Calculated properties

Mg₂P₂Se₆ [R3̄] / r²SCAN+rVV10 / maximum phonon frequency: 496 cm^-1 / ⟨ωph⟩: 205 cm^-1 / first-moment Debye temperature: 394 K / maximum phonon gap: 91 cm^-1 / ZPVE: 38.2 meV/atom / constant-volume specific heat (Cv, 298 K): 0.385 J/(g K)
Co6Ni5Pt [Immm] / r2SCAN / absolute local spin moment on Co including SOC: 2.02 μ_B / absolute local spin moment on Ni including SOC: 0.78 μ_B / absolute local spin moment on Pt including SOC: 0.36 μ_B / total ms (with SOC): 15.18 μB per formula unit
Hf₅Bi₂H₄ [I4/mmm] / r2SCAN / volume: 17 Å³ per atom
CuBS₂ [P2₁] / evGW0@PBEsol / calculated Eg (direct): 1.657 eV [lab value: CuBS2 (I-42d): optical gap 3.61 eV (at an unstated temperature, by diffuse reflectance, on a powder)]
YIrB₄ [Cmmm] / r2SCAN / Im ε_inter at ħω = 0.5 eV: 19 / Im ε_inter at ħω = 0.75 eV: 16 / Im ε_inter at ħω = 1 eV: 13 / Im ε_inter at ħω = 1.25 eV: 10 / Im ε_inter at ħω = 1.5 eV: 9.3 / Im ε_inter at ħω = 2 eV: 6.8
LaRh₃ [P6₃/mmc] / r2SCAN / Im ε_inter at ħω = 0.5 eV: 87 / Im ε_inter at ħω = 0.75 eV: 55 / Im ε_inter at ħω = 1 eV: 47 / Im ε_inter at ħω = 1.25 eV: 44 / Im ε_inter at ħω = 1.5 eV: 43 / Im ε_inter at ħω = 2 eV: 28
Li₈PbO₆ [R3̄] / r2SCAN / strongest infrared line wavenumber: 533 cm^-1 / highest infrared intensity among the vibrational modes: 2079 km/mol / sum of IR intensities: 7995 km/mol / highest polar longitudinal optical phonon frequency: 730 cm^-1
amorphous ZrO₂-PbO (48 mol% PbO, balance ZrO₂) / r2SCAN (remark: a learned potential made the glass) / static dielectric constant: 22.992
MgGa₂Te₄ [R3̄m] / r²SCAN+D3(BJ) / minimum optical phonon frequency ω_min at the Γ point (imaginary modes negative): 28.74 cm^-1
AgAlSiS₄ [I4̄], at 300 K / r2SCAN / κ_lat (a axis): 2.8 W/m-K / κph ∥ b: 2.8 W/m-K / c-axis lattice thermal conductivity: 2.7 W/m-K
WTe2, Se substituting for Te in a sheet, 12.5% Se / rMGGAC (remark: doubtful) / conduction band minimum below the vacuum level: 3.7 eV
amorphous Al₀.₄₂₈₆N₀.₁₄₂₉O₀.₄₂₈₆, C-on-Al substitution, mean over sites / HSE06 (remark: this method failed its lab check in oxides; a learned potential made the glass) / (+/0) level relative to the valence band maximum: 3.68 eV / donor ionization energy (+/0): 0.89 eV / acceptor ionization energy (0/-): 2.46 eV / (0/-) level's depth below the conduction band minimum: 2.11 eV / (+/-) level relative to the valence band maximum: 3.07 eV / (+/-) level's depth below the conduction band minimum: 1.50 eV
CrCoRh₄Ga₂ [P4/mmm] / r2SCAN / ωp: 2.59 eV / square root of the mean-square Fermi velocity: 3.14 ×10⁵ m/s / resistivity–mean free path product (ρλ): 28.2 ×10⁻¹⁶ Ω m² / minimum unscreened plasma frequency: 2.57 eV / largest intraband plasma frequency: 2.60 eV / ρλ product along the best axis: 27.2 ×10⁻¹⁶ Ω m²
Ca₃Ga₂As₄ [Pnnm] / r²SCAN + spin-orbit coupling (remark: The undoped crystal's own electrons and holes change the coefficient by 10 μV/K or more up to 10¹⁸ per cm³ at 600 K and up to 10¹⁹ at 900 K, and the second set's often at heavier doping and lower temperature too. Those values, of which some even have their sign reversed, hang on the gap, and on giving electrons and holes the same relaxation time. r2SCAN usually makes a gap too narrow. HSE06 gives these bands a gap of 0.77 eV) / intrinsic Scc(300 K): -613 μV/K / intrinsic Scc(600 K): -431 μV/K / intrinsic Scc(900 K): -328 μV/K
PaBrCl₄ [Pnnm] / r²SCAN+rVV10 / number of electrons in occupied 6d states per Pa atom: 2.5 / number of electrons in occupied 5f states per Pa atom: 1.6 / centre of gravity of the occupied Pa 5f states with respect to the top of the valence band: -0.96 eV / number of electrons in occupied 4p states per Br atom: 5.2 / centre of gravity of the occupied Br 4p states with respect to the top of the valence band: -1.31 eV / number of electrons in occupied 3p states per Cl atom: 5.1
ScGaN2 [P2/m], +1.2% biaxial strain in the (100) plane / HSE06 / minimum optical phonon frequency ω_min at the Γ point (imaginary modes negative): -35.93 cm^-1